Simulation summary

Crystal; Space group; System; Functional; Remark; Average volume per atom [A^3/atom]; measured
Sn2Te5; R3m; -; rev-vdW-DF2; -; 32.5; -
ZnHgSe2; Cm; +1% uniaxial strain along [001]; MACE-MPA-0 (machine-learned potential); -; 27.2; -
Ba2La2Ga9Al3Th2N18; P1; -; GGA-PBEsol; -; 13.8; -
LiAc2PtO6; P2_1/c; -; r²SCAN; -; 12.7; -
Ag3(SeO4)F; P-43m; -; r²SCAN; -; 14.8; -
LuCo3B2; P6/mmm; -; r²SCAN; -; 10.4; volume = 10.77 Å³/atom (diffraction)
YNbO4; I41/amd; -; MACE-MPA-0 (machine-learned potential); -; 15.2; YNbO4 (C2/c): volume = 12.22 Å³/atom (diffraction)
Hg3AlSn4; Cmmm; -; r²SCAN; doubtful: it relaxed to a cell whose proportions differ from the given one's by over 8%; 25.1; -
KTl2La3Se6; P-3m1; -; r²SCAN; -; 32.4; -
Sc3GaN4; Cmmm; -; r²SCAN; -; 10.9; -
Ca2Ir4SnGe3; P-4m2; -; r²SCAN; -; 18.7; -
CrVO4-type InPO4; Cmcm; -; SevenNet-l3i5 (machine-learned potential); doubtful: it relaxed to a cell whose proportions differ from the given one's by over 8%; 13.8; volume = 11.75 Å³/atom (diffraction)
InBi; Fm-3m; -; HSE; -; 30.5; InBi (P4/nmm): volume = 29.88 Å³/atom (diffraction)
PtCuAg2; P4mm; -; r²SCAN; -; 15.3; -
Ru3P2; P-4m2; -; r²SCAN; -; 13.9; -
β-WP2; -; under biaxial strain of -1% in the (100) plane; HSE; -; 14.3; unstrained WP2 (Cmc21): volume = 14.64 Å³/atom (diffraction)
TaWAl2; Pm; -; r²SCAN; -; 15.8; -
Ca4Ru6O19; I23; -; r²SCAN; -; 12.7; -
Ti5Pt6Cu; Immm; -; r²SCAN; -; 15.0; -
SrZnF4; I41/a; +1.5% biaxial strain in the (100) plane; r²SCAN; -; 14.6; unstrained SrZnF4 (I41/a): volume = 14.42 Å³/atom (diffraction)
SeS; C2; -; r²SCAN+rVV10; -; 27.1; -
NiRhIr; Imm2; -; r²SCAN; -; 12.9; -
Pt2GaSi2; P6_3/mmc; -; r²SCAN; -; 16.3; -
Li3AlF6; C2/m; -; r²SCAN0; -; 9.3; -
LaRh4Ge6; I-42m; -; r²SCAN; -; 17.9; -
Cd5HgS5Te; P3m1; -; Stillinger-Weber (force field); -; 26.2; -
Ag2Sc3AsTe4; R-3m; -; r²SCAN; -; 25.1; -
1T-NiTe2; -; -; RPBE; -; 24.5; volume = 22.94 Å³/atom (diffraction)
MgB2O4; P2_1/c; -; r²SCAN; -; 7.9; -
Ba2Pt2InSnGe4; P4mm; 2/2 superlattice; HISS; -; 23.1; -
Pd6InSb; I4/mmm; -; MS-PBEl; -; 16.1; -
Li2Ta2SeTe3; P3m1; at 2 GPa; r²SCAN; -; 20.8; -